Computed values

When NaBa2CuO3 (P4/mmm) is calculated with PBE, the magnetic moment per atom is 0.00 μB per atom. When TlFeCl6 (R-3) is calculated with r2SCAN+U, the mean atomic volume is 24.0 A^3/atom. When the (0001) surface of Li12Te5I2 (R-3m) is calculated with r2SCAN+rVV10, the surface IP is 5.96 eV. We ran LDA on anatase-type ZrO2 and found that its calculated energy gap is 3.89 eV. Experimentally, ZrO2 (phase not stated) has a band gap of 5.6 eV (nominal reported gap). When PdAu2Ga6 (P-3m1) is calculated with r2SCAN, the density is 9.21 g/cm³, the E_compound − E_competing phases is 4 meV/atom, the E_coh is 3.41 eV atom⁻¹ and the density of states at the Fermi level is 0.31 per eV per atom. We ran GFN1-xTB (tight binding) on InGaN2 (P3m1) (-1% equibiaxial strain in (0001)) and found that its E(ε) − E(0) is 1.445 meV/atom and its ⟨σ∥⟩ (tension positive) is -1.623 GPa. When Be (P63/mmc) (+0.75% equibiaxial strain in (10-10)) is calculated with PBEsol, the density of states N(E) averaged over approximately EF ± 0.2 eV is 0.060 states/eV per atom, the polarization-averaged intraband plasma energy is 5.532 eV, the ρ0λ averaged over transport directions is 20.18 10⁻¹⁶ Ω m², the E(ε) − E(0) is 0.904 meV/atom and the ⟨σ∥⟩ (tension positive) is 2.473 GPa. When cubic BaSnO3 (Pm-3m) (pressurized to 20 GPa) is calculated with r2SCAN+D3(BJ), the electron effective mass is 0.25 m₀. Measurements on BaSnO3 (Pm-3m) find an electron mass of 0.4 m_e (film, 298 K, from thermopower versus carrier density, La-doped, thermopower modulation). When HfSiC2 (P-4m2) (under uniaxial strain of -2% in the [100] direction) is calculated with PBE, the calculated energy gap is 0.00 eV. We ran MS2 on B1 CaSe and found that its mean atomic volume is 26.2 A^3/atom. We ran r2SCAN+U+rVV10 on SrMoO3 (P21/m) and found that its density is 6.04 g/cm³ and its E_compound − E_competing phases is -51 meV/atom. Experiment gives SrMoO3 (perovskite, Pm-3m) a density of 6.12 g/cm³ (from unit-cell volume). When YTe5 (P4/nmm) is calculated with r2SCAN+rVV10, the mean atomic volume is 31.9 A^3/atom. When ScAlN2 (R3m) (under uniaxial strain of -0.5% in the [1-100] direction) is calculated with PBEsol (remark: doubtful), the electron effective mass is 1.78 m₀. When La3HfBi5 (P63/mcm) is calculated with r2SCAN+rVV10, the density is 10.04 g/cm³, the E_compound − E_competing phases is -50 meV/atom, the E_coh is 4.56 eV atom⁻¹ and the density of states at the Fermi level is 0.34 per eV per atom. We ran r2SCAN+rVV10 on Nb6NiPd (Pm-3) and found that its formation energy from the elements is -0.11 eV atom⁻¹. We ran PBEsol on BaSe3 (P-421m) and found that its single-crystal elastic constant C13 is 21.68 GPa, its single-crystal elastic constant C33 is 53.75 GPa, its single-crystal elastic constant C44 is 29.11 GPa, its Voigt-Reuss-Hill Poisson ratio ν_VRH is 0.233, its polycrystalline longitudinal sound velocity is 3.411 km s⁻¹ and its polycrystalline shear wave velocity is 2.012 km s⁻¹. We ran r2SCAN on LaPdAs2 (P4/nmm) and found that its density is 7.48 g/cm³, its E_coh is 4.46 eV atom⁻¹ and its density of states at the Fermi level is 0.903 per eV per atom. We ran PBE on Ag2Se (Pn-3m) and found that its magnetic moment per atom is 0.00 μB per atom. When Na2CdH4 (Pbam) is calculated with r2SCAN, the density is 3.03 g/cm³, the E_compound − E_competing phases is 82 meV/atom and the E_coh is 1.88 eV atom⁻¹. We ran LDA on a 2D slab of ZrTiSe4 (P2/m) (2 ML) and found that its cleaving energy is 0.28 J/m2. When Na2AgHgF7 (Imma) is calculated with r2SCAN, the density is 5.09 g/cm³, the E_compound − E_competing phases is 39 meV/atom and the E_coh is 3.03 eV atom⁻¹. We ran PBE on Li2VNbO6 (R3) and found that its lowest q = 0 optical phonon frequency ν_opt (minus sign if imaginary) is 155.5 cm^-1. We ran r2SCAN+rVV10 on Cs3PdCl (R3c) and found that its density is 3.68 g/cm³, its E_compound − E_competing phases is 120 meV/atom and its E_coh is 2.44 eV atom⁻¹. When PdBi (P63/mmc) is calculated with PET-OMAD-S (machine-learned potential), the mean atomic volume is 22.1 A^3/atom. Measurements on it find a volume of 22.04 Å³/atom (diffraction). When Mg2NbN3 (Cm) is calculated with r2SCAN, the optical dielectric constant is 7.53, the lowest zone-centre optical mode frequency is 141 cm^-1, the ω_max(Γ) with LO–TO splitting is 810 cm^-1 and the average frequency of the IR-active modes is 180 cm^-1. We ran PBEsol+D3(BJ) on hexagonal Na3P (biaxially strained by +2% in the (0001) plane, cell otherwise fixed) and found that its E(ε) − E(0) is 4.385 meV/atom and its ⟨σ∥⟩ (tension positive) is 1.563 GPa. We ran r2SCAN on Ta2Co21B6 (Fm-3m) (remark: the magnetic order is undecided) and found that its maximum local magnetic moment is 2.11 μ_B, its saturation magnetisation μ_0M_s is 1.01 T and its magnitude of the spin polarisation of the Fermi-level density of states is 40 %. When SmMgSn (P4/nmm) is calculated with r2SCAN, the formation energy from the elements is -0.64 eV atom⁻¹. We ran PBEsol on Ba2InNbO6 (Fm-3m) (remark: without LO-TO splitting) and found that its ω_max(Γ) is 795 cm^-1. We ran r2SCAN+rVV10 on WHfS3Te (P3m1) (pressurized to 2 GPa) and found that its calculated energy gap is 0.00 eV. When ZnSe (P63mc) (on the lattice of ZnS) is calculated with PBE, the harmonic average of the effective mass of holes over crystal directions is 0.281 m₀. In experiments on unstrained ZnSe (phase not stated), the hole mass is 0.6 m_e (300 K, zincblende and wurtzite not distinguished). We ran PBEsol on HSE06 bands with spin–orbit coupling on berndtite (SnS2) (P-3m1) (+1.6% equibiaxial strain in (0001)) and found that its μn (directional avg., T = 300 K) is 71.07 cm²/(V s), its mean mobility of electrons parallel to the strained plane at T = 300 K is 74.31 cm²/(V s), its electron mobility μe normal to the strain plane at 300 K is 64.61 cm²/(V s), its one-third of the trace of the hole mobility tensor at 300 K is 23.26 cm²/(V s), its 300 K average hole mobility in the plane of the applied strain is 6.856 cm²/(V s) and its component of the hole mobility tensor normal to the strained plane at 300 K is 56.06 cm²/(V s). Experimentally, unstrained SnS2 (P-3m1) has an electron mobility of 51.5 cm²/(V s) (295 K, Hall mobility, highest value in a review's table).